- FePO4 (C2): r²SCAN+U volume 16.4 Å^3/atom; vs measured: FePO4 (P3121): volume = 13.66 Å³/atom (293 K, diffraction)
- ScNi4Au (F-43m): DFT-r2SCAN volume 12.9 Å^3/atom
- B3ON2F (P21): r²SCAN+rVV10 volume 10.2 Å^3/atom
- Hf3ZrN2 (C2/m): DFT-r2SCAN volume 15.7 Å^3/atom
- RuCoSi4 (R-3m), at 5 GPa: PET-OMat-S (machine-learned potential) volume 13.6 Å^3/atom
- PtxTi1−xSe2 (x = 0.857) (P-3m1), random substitutional alloy: r²SCAN+rVV10 volume 21.9 Å^3/atom
- In15IrV15AsO64 (P1): DFT-r2SCAN volume 11.0 Å^3/atom
- corundum V2O3 (R-3c), -3% (10-10) biaxial strain: MACE-MPA-0 (machine-learned potential) volume 10.4 Å^3/atom; vs measured: unstrained V2O3 (R-3c): volume = 9.91 Å³/atom (diffraction)
- Fe8Co4PbGe3 (P-43m): DFT-PBEsol volume 11.8 Å^3/atom
- ilmenite-type CoTiO3: r²SCAN+U volume 10.3 Å^3/atom; vs measured: volume = 10.31 Å³/atom (diffraction)
- β-GaS (P63/mmc): HSE06+D3 volume 20.9 Å^3/atom; vs measured: volume = 21.57 Å³/atom (diffraction)
- MgAu4Zn3 (R-3m): DFT-r2SCAN volume 16.0 Å^3/atom
- HfS2 (R-3m): r²SCAN+rVV10 volume 22.6 Å^3/atom
- NiRhCuIn (F-43m): DFT-r2SCAN volume 13.9 Å^3/atom
- Ti5NbGa3 (P63/mcm): DFT-r2SCAN volume 16.1 Å^3/atom
- AlGa2P2Sb (Cm), -1% (100) biaxial strain: PET-OMAD-S (machine-learned potential) volume 22.3 Å^3/atom
- Ba4ZnCd (Cmmm), -4.5% (001) biaxial strain: DFT-PBEsol volume 39.3 Å^3/atom
- TaMoB2 (Amm2): DFT-r2SCAN volume 10.8 Å^3/atom
- Ti4N (Pm-3m): DFT-r2SCAN volume 14.4 Å^3/atom
- CoNi2 (Cmcm): DFT-r2SCAN volume 10.6 Å^3/atom
- ZrIr (P21/m): DFT-r2SCAN volume 18.1 Å^3/atom; vs measured: ZrIr (Pm-3m): volume = 18.26 Å³/atom (diffraction)
- W4MnSi3 (I4/mcm): DFT-r2SCAN volume 13.8 Å^3/atom
- Pb3SnS4 (R-3m): BEEF-vdW volume 27.3 Å^3/atom
- Si2C2H3Cl5 (P-1): DFT-r2SCAN volume 20.2 Å^3/atom; vs measured: volume = 18.94 Å³/atom (293 K, diffraction)